Computed values

orthorhombic Ba$_3$Al$_2$Si$_2$ (space group Immm, orthorhombic), (001) surface by r2SCAN+rVV10 → workfunction 1.79 eV
rhombohedral vanadium pentoxide (space group R-3m, rhombohedral) by PBE → calculated E$_g$ 1.96 eV [experiment: V2O5 (Pmmn): band gap 2.17 eV]
orthorhombic La$_2$PtAlPb$_2$ (space group Imm2, orthorhombic) by PBE → calculated E$_g$ 0.00 eV
KAs4O6Br (space group P6/mmm) by rev-vdW-DF2 → ρ$_{calc}$ 3.94 g/cm³, decomposition energy (negative if stable) -30 meV per atom
orthorhombic sodium zinc phosphate (space group Imma, orthorhombic) by r2SCAN → volume 11.9 Å³/atom [experiment: NaZnPO4 (P21/c): volume 12.75 Å³/atom (diffraction)]
rhombohedral SrGeF (space group R-3m, rhombohedral) by r2SCAN → volume 21.4 Å³/atom
BaCdBiAs (space group I4/mmm) by r2SCAN+rVV10 → volume 30.1 Å³/atom
Ti2InC (space group P63/mmc), +2% biaxial strain in the (0001) plane by PBEsol → DOS near E$_F$ (about ±0.2 eV) 0.311 states/eV per atom, E$_{strain}$ 12.24 meV per atom, average in-plane stress (tensile positive) 6.460 GPa
tetragonal ordered Ga$_{0.5}$Al$_{0.5}$Sb (space group I-42d, tetragonal) by PBEsol (remark: doubtful) → ⟨ε$_∞$⟩ 14.79, orientationally averaged refractive index in the long-wavelength limit 3.845
cubic ZrPtGa (space group F-43m, cubic) by r2SCAN, for the best-conducting or the mean polarisation → lowest plasmon energy (best-conducting or mean polarization) 14.41 eV
monoclinic NaGaGe$_2$O$_6$ (space group C2/c, monoclinic) by r2SCAN → volume 11.4 Å³/atom [experiment: volume 11.46 Å³/atom (293 K, diffraction)]
Zr2RuC (space group P63/mmc) by PBEsol → ρ$_{calc}$ 8.077 g/cm³, mean nearest-neighbor separation 2.409 Å, cell length a 3.213 Å, c 13.59 Å, average of the 3 shortest interatomic distances from the Zr site 2.290 Å
tetragonal Cs$_2$KZrF$_6$ (space group I4/mmm, tetragonal) by r2SCAN (remark: the magnetic order is undecided) → net magnetic moment μ 0.00 Bohr magnetons per atom
BaSnS2 (space group R-3m) by r2SCAN+rVV10 → ρ$_{calc}$ 4.65 g/cm³, decomposition energy (negative if stable) 152 meV per atom, cohesive energy of the solid 4.34 eV/atom [experiment: BaSnS2 (monoclinic, P21/c): density 4.6298 g/cm³ (X-ray density)]
rhombohedral ordered Hf$_{0.2}$Ti$_{0.8}$N (space group R-3m, rhombohedral) by r2SCAN → ρ$_{calc}$ 7.36 g/cm³, decomposition energy (negative if stable) 30 meV per atom, cohesive energy of the solid 6.81 eV/atom, D(E$_F$) 0.41 per eV per atom
K2Pd4As2F (space group R-3m) by r2SCAN → volume 20.3 Å³/atom
Li2TaSbO6 (space group R-3) by PBE → ⟨ε$_∞$⟩ 4.652, orientationally averaged refractive index in the long-wavelength limit 2.157, n$_e$ − n$_o$ 0.083
BaInI2Cl (space group P-6m2) by r2SCANh → calculated E$_g$ 3.52 eV
trigonal potassium hexafluoroplatinate(IV) (space group P-3m1, trigonal) by r2SCAN → total (electronic + ionic) dielectric constant 6.0
rhombohedral Ca$_4$GeO$_6$ (space group R-3c, rhombohedral) by r2SCAN → ρ$_{calc}$ 4.02 g/cm³, cohesive energy of the solid 5.53 eV/atom
monoclinic LiAuO$_2$ (space group C2/m, monoclinic) by r2SCAN+rVV10 → calculated E$_g$ 1.68 eV
B3 aluminum arsenide, P = 2 GPa by HSE06 → calculated E$_g$ 2.08 eV [experiment: AlAs (F-43m) at ambient pressure: band gap 2.16 eV]
LaScNi4B4 (space group C2) by PBE → ρ$_{calc}$ 6.23 g/cm³, decomposition energy (negative if stable) 83 meV per atom, cohesive energy of the solid 5.71 eV/atom, D(E$_F$) 0.55 per eV per atom
orthorhombic NbCo$_4$Pt$_5$ (space group Pmmm, orthorhombic) by r2SCAN → volume 13.9 Å³/atom